Computed values

- TaNb (P4/nmm), P4/nmm order with 75% unlike pairs: PBE volume 18.2 Å³/atom
- cubic WSTe (F-43m, no. 216): PBEsol volume 21.8 Å³/atom
- hexagonal LuCl3 (P6_3/mmc, no. 194): HSE06+D3 volume 30.2 Å³/atom
- CuAu-ordered Ga0.5Al0.5N: PBE volume 11.2 Å³/atom
- tetragonal RaCdSnTe4 (I-4, no. 82): r2SCAN volume 41.1 Å³/atom
- cubic Li2CaRh (Fm-3m, no. 225): r2SCAN volume 17.1 Å³/atom
- NaLiAg2Cl4 (P3m1): r²SCAN+rVV10 volume 20.0 Å³/atom
- AlSb (F-43m), +3% uniaxial strain along [110]: rSCAN volume 30.0 Å³/atom [expt.: unstrained AlSb (F-43m): volume = 28.86 Å³/atom (diffraction)]